DFT results

Crystal & Symmetry & Case & Method & Result & expt. \\
\hline
Ca2 La4 O18 Ti5 & R-3m & - & hybrid DFT (HSE06) & calculated minimum direct energy gap 3.87 eV; calculated E_gap with SO coupling 3.86 eV & - \\
Ge1 Ir1 O6 Tl1 & P-31c & - & DFT (r2SCAN) & magnetic moment per atom 0.0 μB per atom & - \\
TaPt5 & C2/m & - & DFT (r2SCAN) & average volume per atom 16 A^3/atom & - \\
Ge2 Mg1 Nd2 & P4/mbm & - & DFT (r2SCAN) & Drude plasma frequency 2.48 eV; rms electron group velocity at EF 4.16 ×10⁵ m/s; ρ·λ 35.5 ×10⁻¹⁶ Ω m²; smallest principal plasma frequency 2.21 eV; ħω_p (max) 2.94 eV; resistivity scaling figure of merit ρλ for the best axis 26.1 ×10⁻¹⁶ Ω m² & - \\
Ba1 N1 Na1 & I4mm & - & SevenNet-l3i5 (machine-learned potential) & lowest ω_opt(Γ) (< 0 if imaginary) -99.55 cm^-1 & - \\
β′-TaRu & - & - & DFT (r2SCAN) & average volume per atom 16 A^3/atom & volume 15.37 Å³/atom (diffraction) \\
Cd1 Mg2 S5 Zn2 & I-4m2 & - & DFT (PBEsol) & lowest ω_opt(Γ) (< 0 if imaginary) 52.36 cm^-1; ε∞ (isotropic average) 5.273; Tr(κL)/3 at 300 K 9.798 W m⁻¹ K⁻¹; lattice thermal conductivity κ⊥ (normal to c) at 300 K 11.59 W m⁻¹ K⁻¹; mean phonon thermal conductivity κph at 300 K, excluding phonon-isotope scattering 10.22 W m⁻¹ K⁻¹; long-wavelength index of refraction (isotropic average) 2.296 & - \\
Hf1 Ni2 Si2 & P4/nmm & - & DFT (r2SCAN) & DOS at the Fermi level (SOC included) 0.36 per eV per atom; cohesive energy including spin-orbit coupling 5.66 eV per atom & - \\
Al1 Ba1 Ga1 Se4 & Ama2 & +3% uniaxial deformation along [001] & DFT (PBEsol) & strain energy per atom 5.417 meV per atom; uniaxial normal stress (compression negative) 2.084 GPa & - \\
Au2 Ir1 Sr6 & Pnnm & - & DFT (r2SCAN) & ΔHf -0.4 eV per atom & - \\
B8O & Cm & - & DFT (r2SCAN) & vibrational free energy at 50 K 138 meV per atom; vibrational free energy at 100 K 138 meV per atom; vibrational free energy at 200 K 136 meV per atom; vibrational free energy at 298 K 133 meV per atom; vibrational free energy at 600 K 100 meV per atom; vibrational free energy at 1000 K 11 meV per atom & - \\
Ir1 Sn2 & Fm-3m & - & OFR2 & ΔHf -0.3 eV per atom & - \\